compound & symmetry & system & method & remark & result & measured \\
\hline
KNaP$_3$ & Fmmm & - & HSE06 hybrid DFT & - & calculated band gap 0.94 eV & - \\
Cu$_2$K$_2$S$_4$Th & C2/m & - & HSE06 hybrid DFT & - & calculated minimum direct band gap 1.90 eV & band gap = 2.17 eV (optical measurement) \\
As$_2$Sn$_2$Tl (0001) & R$\bar{3}$m & another cut & r²SCAN+rVV10 & - & work function 4.71 eV & - \\
O$_4$TcV & I4$_1$md & - & r2SCAN meta-GGA & - & total magnetic moment per atom 0.00 μB per atom & - \\
B$_3$Rh$_6$Ru & P6$_3$mc & no spin & r2SCAN meta-GGA & - & calculated density 10.80 g/cc; atomization energy per atom 5.99 eV per atom; DOS at E$_F$ 1.09 per eV per atom & - \\
Tl2TeSe2 & Imm2 & - & r²SCAN+rVV10 & - & calculated density 7.74 g/cc; atomization energy per atom 2.81 eV per atom; DOS at E$_F$ 0.031 per eV per atom & - \\
Cl$_2$F$_2$Te & P$\bar{3}$ & - & r²SCAN+D4 & - & calculated band gap 2.94 eV & - \\
CH$_3$Cl & Cmc2$_1$ & - & BSE on r²SCAN & - & Bethe-Salpeter exciton binding energy E$_b$ of the first Cl 1s absorption peak 5.2 eV & - \\
NiVO3 & P-1 & j: 0.2, double counting: following, kelvin: 600 & PBEsol+DMFT at 600 K with J = 0.2 eV, paramagnetic & - & PM-state E$_{gap}$ (DMFT) 0.0 eV; maximum persistent local moment μ$_{loc}$ (one Cartesian component, paramagnetic DMFT) 1.6 Bohr magnetons; max. local √⟨m_z²⟩ (DMFT) 1.75 Bohr magnetons & - \\
carobbiite (potassium fluoride) & - & - & rSCAN & without LO-TO splitting & top zone-centre optical mode 200 cm-1 & highest zone-centre phonon = 185.8 cm⁻¹ \\
TcIr2 & Cmcm & wavelength: 633, thickness: 10 & r²SCAN, from the optical spectrum & - & plasma frequency ω$_p$ of the free electrons 6.27 eV & - \\
LuOF & R-3m & - & r²SCAN+rVV10 & - & calculated density 8.69 g/cc; energy above the lowest-energy combination of other phases 125 meV atom⁻¹; atomization energy per atom 6.85 eV per atom & - \\
Br$_6$CoK$_2$Li & P$\bar{3}$m1 & - & r²SCAN+rVV10 & - & calculated band gap 1.48 eV & - \\
Cl$_4$RbTi & Cmcm & - & r²SCAN+rVV10 & - & volume per atom 27.3 Å³/atom & - \\
Ga$_3$Nd$_4$Zn & Im$\bar{3}$m & - & r2SCAN meta-GGA & 4f levels left out & calculated band gap 0.00 eV & - \\
Fe$_8$Rh$_{11}$ & I4/mmm & - & r2SCAN meta-GGA & - & volume per atom 13.6 Å³/atom & - \\